First-principles data

We ran PBEsol on Cu<sub>4</sub>ICl<sub>3</sub> [#215] (remark: doubtful) and found that its low-frequency dielectric constant is 8.5.
When NaAg<sub>2</sub>Cl<sub>3</sub> [#139] is calculated with r2SCAN, the low-frequency dielectric constant is 9.1.
We ran PBE+D3(BJ) on Al<sub>2</sub>Se<sub>2</sub>ClBr [#25] (-1.2% (001) biaxial strain) and found that its low-frequency dielectric constant is 12.3.
We ran r2SCAN+rVV10 on K<sub>4</sub>Pt<sub>3</sub> [#166] and found that its low-frequency dielectric constant is 11.5.
When B4Sb3P [P-43m] is calculated with PBEsol (remark: doubtful), the low-frequency dielectric constant is 12.2.
We ran r2SCAN+D3(BJ) on KO3Br [R3m] (+2.4% uniaxial strain along [1-100]) and found that its low-frequency dielectric constant is 6.6. When unstrained KO3Br (R3m) is measured, the static permittivity is 7.3 (295 K, dielectric measurement at 2 MHz).
When Ga<sub>6</sub>S<sub>7</sub> [#156] is calculated with r2SCAN, the low-frequency dielectric constant is 9.6.
We ran HSE06 on Rb<sub>2</sub>Sn<sub>2</sub>O<sub>3</sub> [#166] and found that its low-frequency dielectric constant is 9.7.